OFR2 gives 1T-PdSe2 a volume of 19.7 Å³ per atom. Experiment gives PdSe2 (Pbca) a volume of 21.20 Å³/atom (diffraction).

DFT-r2SCAN gives Ga6Zn5Mg (P2/m) an absorption of a small sphere in water (400 to 700 nm) of 3.1 μm²/μm³ and an absorption of a small sphere in water (700 to 1350 nm) of 1.2 μm²/μm³.

DFT-r2SCAN predicts that a (0001)-oriented surface of Al12Ru4Y3 (P63/mmc) (top layer Y3Al4, then 3 Al) has a work function of 3.95 eV.

DFT-r2SCAN gives AlMn3Y2 (R-3m) an elastic constant (C11) of 133 GPa, an elastic constant (C12) of 29.2 GPa, an elastic constant (C13) of 28.6 GPa, an elastic constant (C33) of 135 GPa, an elastic constant (C44) of 45.4 GPa and an elastic constant (C14) of 5.4 GPa.

a fit to the RPA's screening (on r²SCAN's bands) gives ZnCa4O5 (I4) an inverse range of the screening of 1.45 Å⁻¹.

DFT-r2SCAN gives Ga2ZnBa2 (C2/m) a colour CIELAB (L*) of 75, a colour CIELAB (a*) of -1, a colour CIELAB (b*) of -4 and a colour CIELAB (C*) of 4.

r²SCAN+U+rVV10 gives V2Te2O7F2 (P-1) (at 300 K) a median speed (heat carriers along the best direction) of 2.4 km/s.

DFT-PBEsol predicts that Ba3SiO5 (P-43m) (remark: doubtful) has a hole mass (harmonic mean over directions) of 0.974 m_e.

DFT-r2SCAN predicts that InZn2Rh4Hf (P4/mmm) has a states at the Fermi level per eV per atom of its element (Hf 5d) of 0.18, a states at the Fermi level per eV per atom of its element (Rh 4d) of 0.21, a states at the Fermi level per eV per atom of its element (Zn 3d) of 0.005, a states at the Fermi level per eV per atom of its element (In 5s) of 0.008 and a states at the Fermi level per eV per atom of its element (In 5p) of 0.14.

r²SCAN+rVV10 gives Cu2Ba3Sb4 (C2/m) (remark: metallic, and in good metals electrons carry most of the heat) a bulk over shear modulus of 1.82, a longitudinal sound speed of 3.45 km/s, a transverse sound speed of 1.94 km/s, a mean sound speed of 2.16 km/s, a Debye temperature of 204 K and a minimum lattice thermal conductivity of 0.41 W/(m K).

r²SCAN+rVV10 predicts that a (0001)-oriented surface of SnBa4S5 (R-3m) (remark: the crystal distorts in a learned potential) has a surface semilocal ionisation energy of 5.10 eV and a surface semilocal electron affinity of 3.50 eV.

TM gives Zr8C4N (P-4m2) (remark: doubtful: it includes the strain energy of another functional's geometry) a formation energy of -0.91 eV per atom.

DFT-r2SCAN gives BaZnSi (P63/mmc) an electrons per atom (filled shells, Ba 5p) of 6.0, a band centre from the Fermi level (filled shells, Ba 5p) of -13.74 eV, an electrons per atom (filled shells, Zn 3d) of 10, a band centre from the Fermi level (filled shells, Zn 3d) of -7.37 eV, an electrons per atom (filled shells, Si 3p) of 4.2 and a band centre from the Fermi level (filled shells, Si 3p) of -1.79 eV.

DFT-r2SCAN predicts that Al2ZnRh4Y (P4/mmm) has a states at the Fermi level per eV per atom of its element (Y 4d) of 0.13, a states at the Fermi level per eV per atom of its element (Rh 4d) of 0.22, a states at the Fermi level per eV per atom of its element (Zn 3d) of 0.012 and a states at the Fermi level per eV per atom of its element (Al 3p) of 0.13.

MACE-MPA-0 (machine-learned potential) predicts that ScMn2Si2 (I4/mmm) has a lowest optical phonon at the zone centre (negative if imaginary) of 155.0 cm⁻¹.

DFT-r2SCAN predicts that Cu2BaF7 (C2/c) (at 300 K) (remark: metallic, and in good metals electrons carry most of the heat; the lattice part leaves out scattering by electrons, so may be too high) has a lattice thermal conductivity (a) of 2.1 W/(m K), a lattice thermal conductivity (b) of 1.9 W/(m K) and a lattice thermal conductivity (c) of 1.8 W/(m K).

DFT-r2SCAN gives InScBi2O6 (R3) (at 300 K) a lattice thermal conductivity of 3.2 W/(m K), an isotopically pure lattice thermal conductivity of 3.2 W/(m K), a lattice thermal conductivity in 100 nm grains of 2.3 W/(m K), a lattice thermal diffusivity of 1.3 mm²/s, an isochoric heat capacity of 2.43 MJ/(m³ K) and a heat capacity weighted anharmonic linewidth percent of frequency of 4.5.

DFT-r2SCAN predicts that Be2GeO4 (R-3) has a mean Bader charge (Be) of 1.77 e, a mean Bader charge (Ge) of 2.50 e and a mean Bader charge (O) of -1.51 e.

DFT-r2SCAN predicts that CrMoTi2 (R-3m) has a largest atomic moment of 2.89 μB, a magnetisation of 0.00 T and a size of the spin polarisation at Fermi level of 0.00 %.

DFT-r2SCAN predicts that Rh4SrSi3 (P4/mmm) has a mean Bader charge (Sr) of 1.37 e, a mean Bader charge (Rh) of -0.84 e and a mean Bader charge (Si) of 0.66 e.

PET-OMat-S (machine-learned potential) predicts that Zn2Mg3Cu (Amm2) has a lowest optical phonon at the zone centre (negative if imaginary) of 66.34 cm⁻¹.

DFT-r2SCAN gives SnTi2CaO6 (Amm2) (remark: signs depend on the cell's orientation) a Pockels coefficient (r51) of -11.0 pm/V, a Pockels coefficient (r42) of -10.6 pm/V, a Pockels coefficient (r13) of -6.28 pm/V, a Pockels coefficient (r23) of -5.79 pm/V and a Pockels coefficient (r33) of -2.44 pm/V.

LC-ωPBE predicts that H substituting for O (2-fold site) in KN2O2SF5 (P21/m) (1 in 8) has a calculated widest gap near the Fermi level of 8.113 eV, a calculated gap between filled and empty levels of 8.113 eV, a net spin moment of the cell of 1 μB and a largest spin moment on one atom of 0.494 μB.

DFT-r2SCAN gives ZnCe (Pm-3m) a nearest neighbours (Ce–Zn) of 3.19 Å.